DFT results

1. La5O24Y11 (No. 1): DFT-r2SCAN E_form -3.8 eV/atom
2. LiSb3O4I2 (Amm2): DFT-r2SCAN effective mass of electrons 0.53 m_e
3. AlCa3P3 (No. 62), C atom occupying a P lattice site (CP), 4c site (0.04, 0.25, 0.35): r2SCAN with HSE06 band edges (remark: further charges may be stable) number of singly occupied orbitals in the 0 charge state 1, number of singly occupied orbitals in the -1 charge state 0.00
4. Cu8IrNi2Ru (No. 139): MACE-MPA-0 (machine-learned potential) compression modulus 160 GPa
5. Ba14MgSr (No. 38): DFT-r2SCAN saturation magnetisation μ_0M_s 0.001 T, spin polarization of the density of states at the Fermi level -9 %
6. C4CoLiO4 (No. 215): r2SCAN shifted to the HSE06 gap refractive index in the long-wavelength limit 1.75, high-frequency dielectric constant 3.05, refractive index at 589 nm 1.80, V-number 19, photon energy at which the direct absorption coefficient reaches 1 μm⁻¹ 5.39 eV, calculated absorption onset relative to the band gap 0.00 eV
7. Al5As3O3 (Pmm2): SevenNet-0 (machine-learned potential) E_form -1.4 eV/atom
8. Cu3FeS4 (No. 215): DFT-r2SCAN compression modulus 44 GPa
9. Cd2Hg2Mg2S5Te (No. 5), +3% uniaxial strain parallel to [010]: DFT-PBEsol lowest Γ-point phonon frequency excluding acoustic modes (imaginary reported as negative) 20.88 cm-1
10. DyNd3S8Tl4 (No. 166): DFT-HSE06 (remark: 4f levels left out) calculated band gap E_g 2.1 eV
11. monoclinic double perovskite NbO6Sr2Y: DFT-PBEsol E_form -3.2 eV/atom
12. BrCs2O2 (No. 12): DFT-HSE06 largest sphere-integrated O moment magnitude 0.31 μB
13. orthorhombic NiSi (No. 62), -2% uniaxial strain parallel to [100]: SevenNet-l3i5 (machine-learned potential) volume per atom 12 A^3/atom; vs experiment: unstrained NiSi (Pnma): volume = 12.09 Å³/atom (diffraction)
14. Ag3SnF7 (R3m): DFT (LDA) effective mass of electrons 0.44 m_e
15. Hf3N4 (No. 12), O atom occupying a N lattice site (ON), site multiplicity 4, Wyckoff letter i, coordinates 0.15, 0, 0.34: DD-RSH-CAM (remark: further charges may be stable) trap level E_t − E_v (+/0) 1.99 eV, trap depth E_c − E_t (+/0) 0.00 eV
16. elpasolite Cl6Cs2LaLi: r2SCAN+rVV10 shifted to the HSE06 gap photon energy at which the direct absorption coefficient reaches 10 μm⁻¹ 6.52 eV, α_direct at λ = 589 nm 0.00 per μm, limiting efficiency of a 0.5-micrometre-thick solar cell based on the direct absorption spectrum 0.0 %
17. Sm2Pd5Cu5 (Amm2), no spin: DFT-r2SCAN E_form -0.5 eV/atom
18. sphalerite SeZn, vacancy–Cl defect pair (VSe–ClSe): DFT-HSE06 (remark: the host may rearrange around Cl_Se–v_Se(+1)) binding energy E_b for Cl_Se (q = +1) + V_Se (q = 0) -> (Cl_Se-V_Se) (q = +1) (positive = bound) 0.27 eV
19. NO2SrTa (No. 9): DFT-r2SCAN B/G ratio 1.92, P-wave velocity V_P 5.77 km/s, S-wave velocity V_S 3.20 km/s, mean sound velocity v_m 3.56 km/s, Debye temp. 449 K, minimum lattice thermal conductivity 1.2 W/m·K
20. Ba4O10Sn3 (No. 139), Bi atom occupying a Sn lattice site (BiSn) (site 1 of 2), 1 out of 6: DFT-r2SCAN (remark: doubtful) total spin moment m_s of the cell 0.375 μB, largest local magnetic moment (spin contribution) 0.064 μB
21. Ti2GaN(0001) [P6_3/mmc]/LaPt2(110) [Fd-3m] interface: r2SCAN+rVV10 interfacial work of separation 3.89 J m⁻², shortest interatomic distance across the interface 2.40 Å, ΔΦ (Ti2GaN relative to LaPt2) 1.49 eV
22. Ba2Ca2BiSbO (I4mm): r2SCAN+rVV10 electron density-of-states effective mass 0.26 m_e, N_C (300 K) 3.4e+18 cm^-3, ΔE to next CB 0.89 eV, effective hole mass 0.26 m_e, effective hole mass for density of states calculations 0.78 m_e, effective valence band density of states (300 K) 1.7e+19 cm^-3
23. CaLaSi3Zn (No. 69): DFT-r2SCAN unscreened Drude ħω_p 2.77 eV, lowest of the three principal unscreened plasma energies 2.51 eV, ħω of the lowest plasmon 14.07 eV, solar energy absorption of an opaque layer 50 %, luminous transmittance T_lum for a 10 nm thin film 37 %, hyperbolic spectral bandwidth Δ(ħω) 0.00 eV
24. zircon-type LuVO4 (I41/amd), +2.4% biaxial strain in the (001) plane: DFT-PBEsol lowest Γ-point phonon frequency excluding acoustic modes (imaginary reported as negative) 100.4 cm-1